r2SCAN+U+rVV10 predicts that TlCuMnCl5 (C2/c) has a site-projected magnetic moment of Cu of -0.52 μB and a site-projected magnetic moment of Mn of 4.36 μB.
r²SCAN gives Y2AgZn3 (No. 69) a mean Bader effective charge Q_B of Y of 1.66 e, a mean Bader effective charge Q_B of Ag of -1.16 e and a mean Bader effective charge Q_B of Zn of -0.72 e.
r²SCAN predicts that PbCd(CO3)2 (No. 148) has an O-site V_zz of 12.0 ×10²¹ V/m², a quadrupole asymmetry parameter for oxygen of 0.99, an O quadrupolar coupling constant C_Q (absolute value) of 7.41 MHz and a highest-frequency O NQR line of 1.96 MHz.
r2SCAN+rVV10 gives LiPb2InBr6 (No. 146) an average volume per atom of 33 Å³ per atom.
r²SCAN predicts that the (10-11) surface of SrAu4Zn (P-6m2) has a specific surface energy of 0.8 J m-2.
r²SCAN predicts that t-lanthanum vanadate has a B_0 of 115 GPa. Experiment gives LaVO4 (I41/amd) a bulk modulus of 93 GPa (nanostructure, high-pressure XRD).
r2SCAN with HSE06 band edges gives the point defect Na_K in tetragonal potassium bifluoride a PL FWHM (300 K, electron capture, initial charge +1) of 1.25 eV.
HSE06 predicts that NbW2Mo9 (Immm) (+0.75% biaxial strain in the (010) plane) has an average volume per atom of 16 Å³ per atom.
r²SCAN predicts that the random-alloy phase of (Gd0.875Y0.125)2WO6 (No. 19) has an average volume per atom of 13 Å³ per atom.
r²SCAN gives Si25.7B11.4Y2.4O37.5N23 glass (remark: a learned potential made the glass) a static dielectric constant ε_0 of 6.122.
r²SCAN gives NaPbScF6 (No. 163) an energy above hull (E_hull) of 24 meV per atom, a cohesive energy per atom of 4.87 eV atom⁻¹, a crystallographic density D_x of 4.56 g/cc and a heat of formation with spin-orbit effects included of -3.362 eV atom⁻¹.
r2SCAN+rVV10 with HSE06 band edges gives P vacancy in Rb4Th2(P2Se6)3 (P-1) (site 2i at 0.22 0.09 0.85) (remark: further charges may be stable) a PL FWHM (300 K, electron capture, initial charge 0) of 0.44 eV.
rSCAN gives copper(II) sulfide (No. 12) (remark: doubtful: it includes the strain energy of another functional's geometry) a ΔE_f of -0.2 eV atom⁻¹. In the lab, CuS (hexagonal, P63/mmc) shows a formation enthalpy of -53 kJ/mol.
r²SCAN predicts that LiMgVO4 (No. 63) has a vibrational Helmholtz energy A_vib at 50 K of 77 meV per atom, a vibrational Helmholtz energy A_vib at 100 K of 76 meV per atom, a vibrational Helmholtz energy A_vib at 200 K of 70 meV per atom, a vibrational Helmholtz energy A_vib at 298 K of 57 meV per atom, a vibrational Helmholtz energy A_vib at 600 K of -18 meV per atom and a vibrational Helmholtz energy A_vib at 1000 K of -171 meV per atom.
r²SCAN gives Sm2InGe2 (No. 127) a DOS at E_F of 0.42 per eV per atom.
r²SCAN predicts that antiperovskite Ce3AlN (No. 221) has a saturation magnetisation μ_0M_s of 0.26 T and a spin polarization at E_F of 58 %.